{"formula": "sulvanite Cu3NbS4", "xc": "rev-vdW-DF2", "cell volume per atom [Å³/atom]": 20.4, "experiment": "volume 20.80 Å³/atom (294 K, diffraction)"}
{"formula": "HfVNi2Ge2", "sg": "Pmm2", "case": "1 + 1 superlattice", "xc": "LDA", "cell volume per atom [Å³/atom]": 13.4}
{"formula": "NbSe2", "sg": "P63mc", "case": "+1% uniaxial strain along [11-20]", "xc": "rev-vdW-DF2", "cell volume per atom [Å³/atom]": 21.8, "experiment": "unstrained NbSe2 (P-6m2): volume 22.24 Å³/atom (diffraction)"}
{"formula": "Bi3RhO7", "sg": "C222_1, #20", "xc": "r2SCAN", "cell volume per atom [Å³/atom]": 13.8}